DFT results

r2SCAN+U run on MnGeSiO6 (Pmn21) finished: largest atomic moment = 2.50 μB, magnetisation = 0.00 T, lead of parallel spins over the best other order = -18 meV per magnetic atom
r2SCAN+U run on perovskite CrTlO3 finished: largest atomic moment = 2.41 μB, magnetisation = 0.00 T, lead of parallel spins over the best other order = -21 meV per magnetic atom [experimental value: ordered moment = 2.46 μB (for Cr, at 1.5 K, by neutron diffraction, on a polycrystal)]
r²SCAN run on W7Mn2Pt3 (P4/mmm) finished: largest atomic moment = 3.96 μB, magnetisation = 0.00 T, size of the spin polarisation at Fermi level = 0.00 %, lead of parallel spins over the best other order = -62 meV per magnetic atom
r²SCAN run on Co4GaGe3 (R3) finished: largest atomic moment = 0.89 μB, magnetisation = 0.36 T, size of the spin polarisation at Fermi level = 100 %, lead of parallel spins over the best other order = 16 meV per magnetic atom
r²SCAN run on orthorhombic OsCo (Pmma) finished: largest atomic moment = 1.40 μB, magnetisation = 0.00 T, size of the spin polarisation at Fermi level = 0.00 %, lead of parallel spins over the best other order = -7 meV per magnetic atom
r2SCAN+U run on Mg24CrV5O30 (C2/m) finished: largest atomic moment = 3.11 μB, magnetisation = 0.00 T, lead of parallel spins over the best other order = -39 meV per magnetic atom
r2SCAN+U run on rhombohedral AlCeCaGeO6 (R3) (remark: the magnetic order is undecided) finished: largest atomic moment = 0.94 μB, magnetisation = 0.11 T, lead of parallel spins over the best other order = 0.0 meV per magnetic atom
r2SCAN+rVV10 run on monoclinic SnCr2Te5 (P21/m) finished: largest atomic moment = 3.10 μB, magnetisation = 0.00 T, size of the spin polarisation at Fermi level = 0.00 %, lead of parallel spins over the best other order = -17 meV per magnetic atom
r2SCAN+U run on orthorhombic Mo3Ni2Ag2O12 (P212121) (remark: the magnetic order is undecided) finished: largest atomic moment = 1.70 μB, magnetisation = 0.00 T, lead of parallel spins over the best other order = -2 meV per magnetic atom
r2SCAN+rVV10 run on cubic HgEu3O (Pm-3m) finished: largest atomic moment = 6.72 μB, magnetisation = 2.14 T, size of the spin polarisation at Fermi level = 57 %, lead of parallel spins over the best other order = 28 meV per magnetic atom
r²SCAN run on FeCoGe4 (Cmmm) finished: largest atomic moment = 0.82 μB, magnetisation = 0.12 T, size of the spin polarisation at Fermi level = 98 %, lead of parallel spins over the best other order = 11 meV per magnetic atom
r2SCAN+U run on VPO4·2H2O (P21/c) (remark: the magnetic order is undecided) finished: largest atomic moment = 1.55 μB, magnetisation = 0.21 T
r²SCAN run on tetragonal InMn8Mo3 (P-4m2) finished: largest atomic moment = 3.15 μB, magnetisation = 0.00 T, size of the spin polarisation at Fermi level = 0.00 %
r²SCAN run on tetragonal Y8Ge5Sb (I-4) (remark: the magnetic order is undecided) finished: largest atomic moment = 0.06 μB, magnetisation = 0.02 T, size of the spin polarisation at Fermi level = 41 %
r²SCAN run on Pt2WO5 (P1) (remark: the magnetic order is undecided) finished: largest atomic moment = 0.33 μB, magnetisation = 0.02 T, size of the spin polarisation at Fermi level = 23 %, lead of parallel spins over the best other order = 0.0 meV per magnetic atom
r2SCAN+U run on tetragonal NbCu2LaBa2O8 (I4/mcm) finished: largest atomic moment = 0.59 μB, magnetisation = 0.00 T, lead of parallel spins over the best other order = -163 meV per magnetic atom
revTPSS run on CrIr (P-6m2) (remark: the magnetic order is undecided) finished: largest atomic moment = 0.77 μB, magnetisation = 0.00 T, size of the spin polarisation at Fermi level = 0.00 %, lead of parallel spins over the best other order = -3 meV per magnetic atom
r2SCAN+U run on tetragonal VMnMg2O4 (I-4m2) finished: largest atomic moment = 4.16 μB, magnetisation = 0.00 T, lead of parallel spins over the best other order = -123 meV per magnetic atom
r2SCAN+rVV10 run on Ni2Sb2Se5 (C2/m) finished: largest atomic moment = 1.28 μB, magnetisation = 0.00 T
r2SCAN+U run on orthorhombic MgCuO2 (Cmme) finished: largest atomic moment = 0.62 μB, magnetisation = 0.00 T, lead of parallel spins over the best other order = -101 meV per magnetic atom
r²SCAN run on hollandite-type Ru4KO8 finished: largest atomic moment = 0.80 μB, magnetisation = 0.00 T, size of the spin polarisation at Fermi level = 0.00 %, lead of parallel spins over the best other order = -65 meV per magnetic atom
r2SCAN+U run on triclinic Fe2NiSiO6 (P-1) finished: largest atomic moment = 3.89 μB, lead of parallel spins over the best other order = -128 meV per magnetic atom
r²SCAN run on monoclinic V6Ni4O15 (C2/c) finished: largest atomic moment = 1.53 μB, magnetisation = 0.00 T, lead of parallel spins over the best other order = -56 meV per magnetic atom
r2SCAN+U run on CuMgV2O6 (C2221) (remark: the magnetic order is undecided) finished: largest atomic moment = 0.78 μB, magnetisation = 0.09 T, lead of parallel spins over the best other order = 1 meV per magnetic atom